ScBi2AsSe4Te2 (space group Cm); HSE06+D3(BJ); computed E_g 0.90 eV
hexagonal Gd₂O₃; HSE06 (remark: doubtful: the k-points may have missed a band edge, or a crossing of bands); computed E_g 5.53 eV [measured: Gd2O3 (bixbyite, Ia-3): band gap = 5.3 eV]
trigonal Sb₂S (space group #164); HSE06; computed E_g 0.00 eV
Ba8Mn8O23 (space group Amm2); r2SCAN+U; computed E_g 2.27 eV
tetragonal V₈Rh (space group #139), +1.2% uniaxial deformation along [001]; r2SCAN; computed E_g 0.00 eV
rhombohedral BaCuGa₂ (space group #166); HSE06; computed E_g 0.00 eV
tetragonal TiW₂Al₅ (space group #123), +0.5% uniaxial deformation along [110]; BEEF-vdW; computed E_g 0.00 eV
rhombohedral BaCu₃ (space group #166), cell parameters taken from BaPt₃; HSEsol; computed E_g 0.00 eV
hcp Zn (space group #194); optB88-vdW; computed E_g 0.00 eV [measured: band gap = 0 eV (a metal, no gap)]
tetragonal LiAuGa₂Te₄ (space group #82); HSE06; computed E_g 1.50 eV
monoclinic RbPuO₃Cl (space group #11); HSE06; computed E_g 2.81 eV
Tl2O3 (space group Ia-3); HSE06, corrected for spin-orbit coupling; computed E_g 0.29 eV [measured: band gap = 1.4 eV]
TiGeSi (space group Cmmm), on the lattice of WGeSi; HSE06; computed E_g 0.00 eV
tetragonal Ho₂Be₂GeO₇ (space group #113); r2SCAN (remark: 4f levels left out); computed E_g 5.28 eV
tetragonal ScRhAu₂ (space group #123); HSE06; computed E_g 0.00 eV
monoclinic Au₆InAl (space group #12); r2SCAN; computed E_g 0.00 eV
tetragonal Au₂ZnSiO₄ (space group #82); HSEsol (remark: doubtful); computed E_g 0.37 eV
tetragonal IrPtCu₃Al₅ (space group #99); PBEsol; computed E_g 0.00 eV
orthorhombic BaMgF₄ (space group #36); HSEsol; computed E_g 9.26 eV [measured: optical gap = 9.5 eV (absorption onset from transmission and excitation spectra)]
rhombohedral Ra₃Mn₂O₈ (space group #166); HSE06; computed E_g 3.50 eV
LaPd2Al2 (space group I4/mmm); r2SCAN; computed E_g 0.00 eV
monoclinic Ca₂YRhO₆ (space group #14); r2SCAN; computed E_g 0.00 eV
Na2CeNpS4 (space group P2/m); HSE06; computed E_g 2.09 eV
Ga5Al3Se7S (space group P3m1); HSE06+D3(BJ); computed E_g 1.75 eV
monoclinic MgGaTlSe₂Te₂ (space group #5); LDA; computed E_g 0.53 eV
tetragonal Li₂UO₄ (space group #139); mTASK; computed E_g 2.66 eV
LiSr2AlSi2 (space group Ibam); HSE06; computed E_g 0.00 eV
tetragonal NaGaGeSe₄ (space group #82); r2SCAN; computed E_g 2.46 eV
rhombohedral MgHg₆Se₅Te₂ (space group #160); TASK; computed E_g 0.00 eV
tetragonal Mn₂Ir₂Co₂GaSi (space group #115), +0.75% biaxial strain parallel to (001); r2SCAN; computed E_g 0.00 eV
Ti6Fe5Ir (space group Cmmm); r2SCAN; computed E_g 0.00 eV
triclinic AgBr₂Cl₅ (space group #1); r2SCAN+rVV10; computed E_g 1.56 eV